| compound | space group | system | method | remark | result | experimental value |
|---|---|---|---|---|---|---|
| Mn9O10 | P2 | - | r2SCAN+U | - | calculated least direct gap 0.66 eV | - |
| Cs2Cu3Te2F | R-3m | - | GGA-PBE | - | density 4.47 g/cm³; energy above competing phases 112 meV/atom; cohesive energy 3.06 eV/atom | - |
| Al2O3: α-Al2O3 with 1 C, 1 N and 1 O added, and 2 Al removed, in charge state −1, structure f7f6ba | - | - | r2SCAN meta-GGA | - | energy from the start -2.23 eV | - |
| Mn2PtGa2 | Cmmm | - | r2SCAN+rVV10 | - | density 10.20 g/cm³; energy above competing phases 60 meV/atom; cohesive energy 4.26 eV/atom; states at Fermi level 0.38 per eV per atom | - |
| ε-gallium telluride | - | 2D form, 2 layers thick | HSE06@PBE | - | calculated smallest direct gap 2.008 eV | GaTe (P63/mmc): smallest direct gap = 1.45 eV (film, optical transmission) |
| CoNiSi4 | C2/m | biaxial ε∥ = +3%, (001) plane | SevenNet-l3i5 (machine-learned potential) | - | energy relative to the unstrained cell 10.50 meV/atom; mean in-plane stress, positive in tension 4.331 GPa | - |
| perovskite-type AgTiO2F | - | - | optB86b-vdW | - | formation energy -2.27 eV per atom | - |
| RbPd2Se3 | P-3m1 | - | r2SCAN+rVV10 | without LO-TO splitting | highest zone-center phonon frequency 248 cm⁻¹ | - |
| NbCuAl | Amm2 | - | r2SCAN meta-GGA | - | net magnetic moment 0.00 μB per atom | - |
| Pt7Sb | Fm-3m | - | r2SCAN meta-GGA | - | volume 15.9 Å³ per atom | - |
| CaZn2N2 | P-3m1 | - | GGA-PBE | - | calculated band gap 0.63 eV | band gap = 1.8 eV (trigonal P-3m1, powder, 300 K, diffuse reflectance) |
| antifluorite rubidium selenide | - | - | HSE06@PBE | - | calculated band gap 2.65 eV | - |
| Ta3VN6 | Cmm2 | - | r2SCAN meta-GGA | - | net magnetic moment 0.00 μB per atom | - |
| LiMgPdSn | F-43m | - | GGA-PBEsol | - | density of states within about 0.2 eV of the Fermi level 0.267 states/eV per atom; mean Fermi velocity 9.768 10⁵ m/s; shear modulus (Hill average) 41.64 GPa; Young's modulus (Hill average) 107.1 GPa; elastic constant C11 108.9 GPa; elastic constant C12 70.78 GPa | - |
| TlLaO2 | R-3m | - | DD-RSH-CAM with spin-orbit coupling | - | calculated band gap 2.79 eV | - |
| pyrite-type SiN2 | - | - | r2SCAN meta-GGA | - | density 4.26 g/cm³; energy above competing phases 375 meV/atom; cohesive energy 5.37 eV/atom | - |
| orthorhombic silicon disulfide | Ibam | uniaxially strained by +2.4% along [100] | r2SCAN+rVV10 | - | volume 24.3 Å³ per atom | unstrained SiS2 (Ibam): volume = 24.65 Å³/atom (diffraction) |
| RbCoO2 | I-42d | transition: Néel | r2SCAN linear response, Monte Carlo | - | Néel temperature by linear response 814 K | - |
| ZrFe4Co | F-43m | - | r2SCAN meta-GGA | - | formation energy -0.04 eV per atom | - |
| silicon carbide (SiC) | P6_3/mmc | +2% [11-20] uniaxial strain, lateral dimensions fixed | r2SCAN meta-GGA | - | calculated band gap 0.00 eV | unstrained SiC (hexagonal, P63mc): band gap = 2.99 eV (indirect) |
| half-Heusler titanium cobalt antimonide | - | external pressure of 8 GPa | PET-OMAD-S (machine-learned potential) | - | lowest optical phonon at the zone centre (negative if imaginary) 256.0 cm⁻¹; mean lattice thermal conductivity at 300 K 23.45 W/(m K); mean lattice thermal conductivity at 300 K with a single isotope of each element 23.93 W/(m K) | TiCoSb (half-Heusler, F-43m) at ambient pressure: thermal conductivity = 8.07 W/(m K) (300 K, lattice part, electronic part subtracted by Wiedemann-Franz law) |
| BaAlSi | P-6m2 | - | GGA-PBEsol | - | formation energy -0.42 eV per atom | - |
| Sr6Si2NH | P4/m | - | r2SCAN meta-GGA | - | density 3.65 g/cm³; energy above competing phases 47 meV/atom; cohesive energy 3.28 eV/atom | - |
| ZnNb2S4 | Pmc2_1 | - | HSE06 hybrid DFT | - | calculated least direct gap 0.95 eV | - |